Calculated properties

r2SCAN meta-GGA run on orthorhombic mercurous molybdate (Hg2MoO4) (space group Cmcm) finished: density = 6.86 g/cm³, energy above competing phases = 11 meV/atom, cohesive energy = 3.93 eV/atom
HSE06 hybrid DFT run on trigonal AsSeS (space group P3121) finished: computed band gap = 2.4 eV
r²SCAN+rVV10 run on ScTeCl (space group Pmmn) finished: density = 4.03 g/cm³, energy above competing phases = 42 meV/atom, cohesive energy = 4.55 eV/atom
r²SCAN+U run on triclinic MnLiRbO3 (space group P-1) finished: density = 3.97 g/cm³
r2SCAN meta-GGA run on HfCu2Be3 (space group P6/mmm) finished: volume = 11 Å³/atom
r²SCAN+U run on Fr3NiCl5 (space group C2/m) finished: density = 4.64 g/cm³, energy above competing phases = 36 meV/atom
DFT (PBEsol) run on orthorhombic Cu2CsCl3 (space group Cmcm) finished: volume = 25 Å³/atom; vs lab value: volume 26.35 Å³/atom (diffraction)
PBE+D3 run on Sn3N4 (space group P31c) finished: computed smallest direct gap = 0.493 eV; vs lab value: Sn3N4 (Fd-3m): band gap 1.6 eV (powder, soft X-ray absorption and emission spectroscopy)
DFT (PBEsol) run on (010) monoclinic Ga5InP6 surface (space group Cm), thickness t = 5.8 Å finished: surface energy = 0.9 J/m2
r²SCAN+U run on monoclinic Co5O8 (space group C2) finished: volume = 10 Å³/atom
optB86b-vdW run on tetragonal CuLi3Cl2 (space group P4/nmm) finished: volume = 17 Å³/atom
r2SCAN meta-GGA run on trigonal WNb2CN2 (space group P3m1) finished: lowest optical phonon at the zone centre (negative if imaginary) = 152.8 cm⁻¹